Calculated properties

Within GW (G0W0 from r2SCAN), Ga5 In2 P6 Sb1 (space group R3m) (+2.25% biaxial strain in the (0001) plane) is found to have a calculated minimum direct band gap of 0.832 eV.
Within HSE06, Br6 K2 La1 Rb1 (space group R3) (+1% biaxial strain in the (0001) plane, other dimensions held) is found to have a calculated minimum direct band gap of 5.742 eV.
The (10-11) surface of Ca3N2 (space group P-3m1) (8.9 Å film) was studied in LDA, where its calculated minimum direct band gap equals 1.117 eV. Experimentally, bulk Ca3N2 (α, anti-bixbyite, Ia-3) has a band gap of 1.55 eV.
Within r2SCAN+rVV10, O4 Ra3 Se2 Sr3 (space group P1̄) (on the lattice of Ra3Sr3S2O4) is found to have a calculated minimum direct band gap of 2.425 eV.
alpha-N (space group Pa-3) (started as P213) was studied in DSH, where its calculated minimum direct band gap equals 15.09 eV. In experiments on N2 (Pa-3), the optical gap is 8.5 eV (film, 6 K, VUV absorption).
ordered Mg₀.₇₅Cd₀.₂₅S (space group P4̄3m) (-2.25% uniaxial strain along [001]) was studied in HSE06, where its calculated minimum direct band gap equals 3.712 eV.
Within DD-r2SCANH, C₁₆H₁₁BrO (space group P2₁/c) (at 2 GPa) is found to have a calculated minimum direct band gap of 3.455 eV.
A (11-20) film of RaO (about 12 Å thick, with Sr for the outermost Ra) was studied in PBEsol, where its calculated minimum direct band gap equals 1.645 eV.